{"formula": "Zn2SiO4 (R-3, hexagonal axes, 126 atoms per cell, diffraction)", "source": "experimental", "volume of the unit cell": "1578 Å³, or 12.52 Å³ per atom"}
{"formula": "SrO2 (tetragonal, I4/mmm, Z = 2, X-ray diffraction)", "source": "experimental", "volume of the unit cell": "84.5 Å³, or 14.08 Å³ per atom"}
{"formula": "UNb3O10 (Fddd, Z = 8, diffraction)", "source": "experimental", "volume of the unit cell": "1505 Å³, or 13.44 Å³ per atom"}
{"formula": "K2C2O5N2H4 (P21/c, Z = 4, 150 K, diffraction)", "source": "experimental", "volume of the unit cell": "709.4 Å³, or 11.82 Å³ per atom"}
{"formula": "MgFe2O4 (spinel, Fd-3m, 56 atoms per cell)", "source": "experimental", "volume of the unit cell": "586.4 Å³, or 10.47 Å³ per atom"}
{"formula": "VNi2 (Immm, 6 atoms per cell, diffraction)", "source": "experimental", "volume of the unit cell": "69.39 Å³, or 11.57 Å³ per atom"}
{"formula": "Na6S2ClO8F (Fm-3m, Z = 4, diffraction)", "source": "experimental", "volume of the unit cell": "1046 Å³, or 14.52 Å³ per atom"}
{"formula": "MnS (α, cF8, Fm-3m, 8 atoms per cell)", "source": "experimental", "volume of the unit cell": "142.2 Å³, or 17.78 Å³ per atom"}
{"formula": "Co3H8C2S2O10 (P21/c, 50 atoms per cell, 298 K, diffraction)", "source": "experimental", "volume of the unit cell": "477.7 Å³, or 9.55 Å³ per atom"}
{"formula": "CdHg2 (MoSi2 type, I4/mmm, 6 atoms per cell)", "source": "experimental", "volume of the unit cell": "135.4 Å³, or 22.56 Å³ per atom"}
{"formula": "InSe (gamma polytype, rhombohedral, R3m, hexagonal axes, Z = 6, X-ray diffraction)", "source": "experimental", "volume of the unit cell": "346.2 Å³, or 28.85 Å³ per atom"}
{"formula": "Pd5AlI2 (tetragonal van der Waals layered, I4/mmm, 16 atoms per cell, single crystal, 101 K, single-crystal X-ray diffraction)", "source": "experimental", "volume of the unit cell": "316.9 Å³, or 19.80 Å³ per atom"}
{"formula": "SrCd11 (BaCd11 type, I41/amd, Z = 4, X-ray powder diffraction)", "source": "experimental", "volume of the unit cell": "1111 Å³, or 23.15 Å³ per atom"}
{"formula": "Zr6Ni16Si7 (Mg6Cu16Si7 type, Fm-3m, 116 atoms per cell)", "source": "experimental", "volume of the unit cell": "1491 Å³, or 12.85 Å³ per atom"}
{"formula": "Co21B6Sb2 (Fm-3m, Z = 4, diffraction)", "source": "experimental", "volume of the unit cell": "1189 Å³, or 10.25 Å³ per atom"}
{"formula": "K2Si4O9 (high-pressure phase K2SiSi3O9, P63/m, Z = 2)", "source": "experimental", "volume of the unit cell": "360.1 Å³, or 12.00 Å³ per atom"}
{"formula": "CuPd (CsCl type, Pm-3m, 2 atoms per cell)", "source": "experimental", "volume of the unit cell": "26.68 Å³, or 13.34 Å³ per atom"}
{"formula": "LaCN2Cl (P21/m, Z = 2, diffraction)", "source": "experimental", "volume of the unit cell": "159.2 Å³, or 15.92 Å³ per atom"}
{"formula": "Sm2Zr2O7 (Fd-3m, Z = 8, room-temperature powder XRD)", "source": "experimental", "volume of the unit cell": "1183 Å³, or 13.44 Å³ per atom"}
{"formula": "PbTiO3 (tetragonal perovskite (E2_1), P4mm, 5 atoms per cell)", "source": "experimental", "volume of the unit cell": "62.97 Å³, or 12.59 Å³ per atom"}
{"formula": "Nd2Hf2O7 (pyrochlore, Fd-3m, 88 atoms per cell)", "source": "experimental", "volume of the unit cell": "1207 Å³, or 13.72 Å³ per atom"}
{"formula": "Sr5B10Rh14 (Fmmm, Z = 4, diffraction)", "source": "experimental", "volume of the unit cell": "1594 Å³, or 13.74 Å³ per atom"}
{"formula": "Lu3Ni7B2 (P63/mmc, Z = 2, 298 K)", "source": "experimental", "volume of the unit cell": "308.9 Å³, or 12.87 Å³ per atom"}
{"formula": "K4Eu2UGe4O16 (P-1, Z = 1, 296 K, diffraction)", "source": "experimental", "volume of the unit cell": "438.5 Å³, or 16.24 Å³ per atom"}
{"formula": "Rb6MnTe4 (P63mc, 22 atoms per cell, single crystal, single-crystal X-ray diffraction)", "source": "experimental", "volume of the unit cell": "946 Å³, or 43.00 Å³ per atom"}
{"formula": "TaB2 (P6/mmm, Z = 1, polycrystal, X-ray diffraction)", "source": "experimental", "volume of the unit cell": "26.76 Å³, or 8.92 Å³ per atom"}
{"formula": "FeS2 (pyrite, Pa-3, Z = 4, polycrystal, natural mineral in ore, XRD Rietveld refinement)", "source": "experimental", "volume of the unit cell": "157.5 Å³, or 13.12 Å³ per atom"}
{"formula": "P2H16N4O7 (C2/c, 116 atoms per cell, diffraction)", "source": "experimental", "volume of the unit cell": "1007 Å³, or 8.68 Å³ per atom"}
{"formula": "Al5Co2 (P63/mmc, Z = 4, diffraction)", "source": "experimental", "volume of the unit cell": "382.7 Å³, or 13.67 Å³ per atom"}
{"formula": "LaSeF (β, PbFCl type, P4/nmm, Z = 2)", "source": "experimental", "volume of the unit cell": "122.9 Å³, or 20.48 Å³ per atom"}
{"formula": "Bi2Pd (tetragonal beta phase, I4/mmm, Z = 2, single crystal, X-ray diffraction)", "source": "experimental", "volume of the unit cell": "147.3 Å³, or 24.55 Å³ per atom"}
{"formula": "BaFe12O19 (magnetoplumbite, P63/mmc, Z = 2)", "source": "experimental", "volume of the unit cell": "697.2 Å³, or 10.89 Å³ per atom"}